Task: estimate the r²SCAN result for SnPd3Ti [Cmcm].
Answer: wavelength (dip in reflectance) 540 nm and reflectance (dip in reflectance) 49 %

Task: estimate the r²SCAN result for MgAu3Zn3 [R-3].
Answer: mean Bader basin volume (Mg) 6.1 Å³, mean Bader basin volume (Au) 23.7 Å³ and mean Bader basin volume (Zn) 14.5 Å³

Q: What does r²SCAN give for the (114) face of Ni12Mn3Sb [P4/mmm]?
A: The work function is 4.63 eV.

Task: estimate the r²SCAN result for C15 V2Ta.
Answer: superconducting gap 2.4 meV, gap spread 50 %, London penetration depth 89 nm, coherence length 6.8 nm, Sommerfeld coefficient with phonon enhancement 33 mJ/(K² mol of formula units) and states of both spins at Fermi level 2.23 per eV per atom

In the lab, Te (P3121) shows a shear modulus of 16.67 GPa (A8, approximate) and a Young's modulus of 41.2 GPa (A8).
Task: estimate the r²SCAN result for Te [P3121].
Answer: shear modulus 11 GPa and Young's modulus 27 GPa

In the lab, Ba2RbP5O15 (Pc) shows a volume of 14.94 Å³/atom (173 K, diffraction).
Q: What does rVV10 give for Ba2RbP5O15 [Pc]?
A: The volume is 15.2 Å³/atom.

Q: What does r²SCAN give for PdY2Si3 [Imm2]?
A: The permittivity at 633 nm (ε1) is 2.2 and the permittivity at 633 nm (ε2) is 14.

Task: estimate the r²SCAN+U with spin–orbit coupling result for mobile electrons in 2H-silver cobaltite.
Answer: highest power factor over relaxation time (300 K) 21 ×10¹⁰ W/(m K² s), highest power factor over relaxation time (600 K) 60 ×10¹⁰ W/(m K² s) and highest power factor over relaxation time (900 K) 100 ×10¹⁰ W/(m K² s)

Q: What does r²SCAN+rVV10 give for MgAcGeI [R-3m]?
A: The energy above hull is 0.0 meV/atom, the cohesive energy is 3.88 eV/atom, the density is 5.58 g/cm³ and the formation energy with spin-orbit coupling is -1.079 eV/atom.

Q: What does HSE06 give for a Ge-on-Be antisite defect in BeGeN2 [Pna2_1] (remark: further charges may be stable)?
A: The transition level above valence band (+2/0) is 3.79 eV and the transition level below conduction band (+2/0) is 1.23 eV.

Task: estimate the r²SCAN+SOC result for AlTiY [P4/nmm].
Answer: energy of formation -0.27 eV/atom

Task: estimate the r²SCAN result for BaCaAl4O8 [Imm2] (at 300 K).
Answer: lattice thermal conductivity 4.3 W/(m K), isotopically pure lattice thermal conductivity 4.3 W/(m K), lattice thermal conductivity in 100 nm grains 3.3 W/(m K), lattice thermal diffusivity 2.0 mm²/s, isochoric heat capacity 2.19 MJ/(m³ K) and heat capacity weighted anharmonic linewidth percent of frequency 1.6

Task: estimate the r²SCAN result for Ga9Ru3Zr2 [Cmcm].
Answer: net moment 0.00 μB/atom

Task: estimate the r²SCAN result for NiAl2Si [Pnma].
Answer: electrons per atom (filled shells, Ni 3d) 8.9, band centre from the Fermi level (filled shells, Ni 3d) -3.16 eV, electrons per atom (filled shells, Al 3p) 2.2, band centre from the Fermi level (filled shells, Al 3p) -5.11 eV, electrons per atom (filled shells, Si 3p) 2.9 and band centre from the Fermi level (filled shells, Si 3p) -4.35 eV

Task: estimate the PBEsol result for In4PbP4Se [R3m].
Answer: volume 27.5 Å³/atom

Q: What does r²SCAN give for PtRuNi6 [P4/mmm]?
A: The shear modulus is 95.3 GPa, the Young's modulus is 250 GPa, the Poisson ratio is 0.31, the density is 11.4 g/cm³, the hydrostatic bulk modulus is 220 GPa and the universal anisotropy index is 0.73.

Task: estimate the r²SCAN result for OsAcNaO6 [P312].
Answer: energy above hull 22 meV/atom, cohesive energy 5.23 eV/atom, density 6.63 g/cm³ and formation energy with spin-orbit coupling -1.924 eV/atom

Task: estimate the r²SCAN result for Ca7H12Br2 [P-6].
Answer: volume 13.6 Å³/atom

Q: What does r²SCAN with spin–orbit coupling give for Sr2BaAsN [P4/mmm] (remark: The undoped crystal's own electrons and holes change the coefficient by 10 μV/K or more up to 10¹⁹ per cm³ at 300 K, up to 10²⁰ at 600 K and up to 10²⁰ at 900 K, and the second set's often at heavier doping and lower temperature too. Those values, of which some even have their sign reversed, hang on the gap, and on giving electrons and holes the same relaxation time. r2SCAN usually makes a gap too narrow. HSE06 gives these bands a gap of 0.50 eV)?
A: The undoped conductivity over relaxation time (a, 300 K) is 0.13 ×10¹⁸ per Ω m s, the undoped conductivity over relaxation time (a, 600 K) is 0.91 ×10¹⁸ per Ω m s, the undoped conductivity over relaxation time (a, 900 K) is 2.4 ×10¹⁸ per Ω m s, the undoped conductivity over relaxation time (c, 300 K) is 0.62 ×10¹⁸ per Ω m s, the undoped conductivity over relaxation time (c, 600 K) is 3.3 ×10¹⁸ per Ω m s and the undoped conductivity over relaxation time (c, 900 K) is 8.0 ×10¹⁸ per Ω m s.

Task: estimate the r²SCAN result for Hf2MnFe [Fm-3m].
Answer: unscreened plasma energy of free electrons 5.45 eV, lowest plasmon 17.88 eV, sunlight absorbed by an opaque piece 43 %, daylight through a 10 nm film 40 % and mean interband ε2 from 800 to 2500 nm 22

Q: What does optB88-vdW give for SnCuHf [F-43m]?
A: The lowest optical phonon at the zone centre (negative if imaginary) is 149.6 cm⁻¹.

Task: estimate the r²SCAN result for PdLa2 [Pnma].
Answer: absorption of a small sphere in water (400 to 700 nm) 22 μm²/μm³ and absorption of a small sphere in water (700 to 1350 nm) 4.7 μm²/μm³

Q: What does r²SCAN+rVV10 give for C10H12Nd2O14 [P-1]?
A: The bulk modulus is 34 GPa.

Task: estimate the r²SCAN result for LuGaSe2 [R-3m].
Answer: energy of formation -1.35 eV/atom